Simulation summary

orthorhombic potassium cuprate(III) [Cmcm, #63]
functional: DD-r²SCANH with spin-orbit coupling
offset of the lowest direct gap above the band gap computed with DD-r²SCANH: 0.37 eV

tetragonal K2CoI4 [I-42m, #121]
functional: DFT (r2SCAN)
net spin moment: 0.43 Bohr magnetons per atom

cubic copper tantalum selenide [P-43m, #215]
functional: DFT (PBEsol)
V/N: 22.0 Å3/atom

spinel ZnGa2O4 [Fd-3m]
functional: DFT (PBEsol)
V/N: 10.4 Å3/atom

tetragonal CuAuSn [I4/mmm, #139]
functional: DFT (PBEsol)
N(E) within ~0.2 eV of E_F: 0.297 states/eV per atom
arithmetic mean of the Voigt and Reuss shear moduli: 34.23 GPa
aggregate Young's modulus Y (VRH): 92.98 GPa
C11: 142.5 GPa
C12: 79.15 GPa
C13: 93.37 GPa

Ba3(BO3)2 [R-3c]
functional: r²SCAN+rVV10
m*_DOS,e: 0.99 mₑ
smallest principal value of the conduction-band effective mass tensor: 0.53 mₑ
m*_e along the heaviest axis: 1.37 mₑ
energy separation to the next conduction band at the CBM: 0.33 eV
density of states effective mass of holes m_dh: 27.12 mₑ
lowest hole effective mass in any crystal direction: 12.87 mₑ

trigonal MoTaC2 [P-3m1, #164]
functional: PBE+SOC
N(E) within ~0.2 eV of E_F: 0.581 states/eV per atom
mean carrier speed at the Fermi energy: 3.811 10⁵ m/s

CsCl-type YCu
functional: DFT (PBEsol)
room-temperature resistivity: 17.5 μΩ-cm

vacancy-ordered double perovskite cesium hexabromopalladate
functional: WC
remark: doubtful
harmonic average of the effective mass of holes over crystal directions: 1.207 mₑ

orthorhombic Fe2BrF5 [Imm2, #44]
functional: r²SCAN+rVV10
V/N: 14.6 Å3/atom

4H-SiC, doped with 10^17.8 cm⁻³ Al, grown at 1500 °C with anion share 0.5 and 10^−1 bar of hydrogen, annealed at 1200 °C
functional: VASP (PBEsol)
remark: hydrogen from H2 or its compound with the anion, whichever gives it the lower chemical potential
log10 of the hole concentration in cm⁻³: 17.31
log10 of the compensating charge density in e/cm³: 12.35
solute supersaturation Δμ: -1.13 eV

trigonal LiRh2Al3 [P-3m1, #164]
functional: DFT (r2SCAN)
calculated E_gap: 0.00 eV

monoclinic KHgSbS3 [P2_1/c, #14]
functional: HISS
calculated electronic band gap at the HISS level: 2.47 eV
calculated difference between the lowest direct and fundamental band gaps (E_dir − E_g) in HISS: 0.42 eV

hexagonal SbAgSn2Al2 [P-6m2, #187], pressure: 3 GPa
functional: PBE+D3
V/N: 21.6 Å3/atom

hexagonal ScMnAs [P-62m, #189]
functional: DFT (r2SCAN)
lowest energy change on exchanging the positions of two dissimilar atoms: 1.59 eV

orthorhombic Ba4Pt3Si [Amm2, #38]
functional: isotropic Eliashberg theory in r²SCAN
r2SCAN superconducting transition temperature from isotropic Eliashberg theory: 0.8 K

orthorhombic silicon disulfide [Ibam, #72]
functional: PBE+D3(BJ)
unit cell dimension a: 5.390 angstrom
length of lattice vector b: 9.545 angstrom
lattice parameter c: 5.520 angstrom
measured: a = 5.564 Å (structure determination, on the paper's own axes)

AgCrSe2 [R3m]
functional: r²SCAN+rVV10
maximum atomic magnetic moment μ_max: 2.91 Bohr magnetons
μ_0M_s: 0.00 T
energetic preference for ferromagnetism over the lowest-lying alternative ordering: -2 meV per magnetic atom
measured: ordered moment 2.58 μB (layered R3m, ordered Ag, for Cr, 1.5 K, neutron powder diffraction), saturation moment per atom 0.7 μB (hexagonal delafossite-type, polar R3m, single crystal, in a saturating field, pulsed-field magnetization)

monoclinic LiSbSe2 [C2/c, #15]
functional: hybrid DFT (HSE06)
calculated E_gap: 0.33 eV

orthorhombic Ra3Fe2O7 [Ccce, #68]
functional: r²SCAN+U
volumetric mass density: 8.24 g/cc
formation energy with respect to competing phases: 35 meV/atom

orthorhombic sodium hydroxide [P2_12_12_1, #19]
functional: DFT (PBE)
volumetric mass density: 1.87 g/cc
atomization energy per atom: 3.46 eV/atom
measured: NaOH (Cmcm): density 2.03 g/cm³, cohesive energy 999.75 kJ/mol (298 K)

hexagonal rubidium peroxide [P-62m, #189]
functional: DFT (r2SCAN)
volumetric mass density: 4.02 g/cc
formation energy with respect to competing phases: 33 meV/atom
atomization energy per atom: 2.89 eV/atom
measured: Rb2O2 (orthorhombic, Immm): density 3.65 g/cm³

cubic Li4Ba7Co4O17 [P-43m, #215]
functional: r²SCAN+U
calculated E_gap: 1.13 eV

tetragonal InSnSeCl [P4/nmm, #129]
functional: DFT (r2SCAN)
m_e*: 0.26 mₑ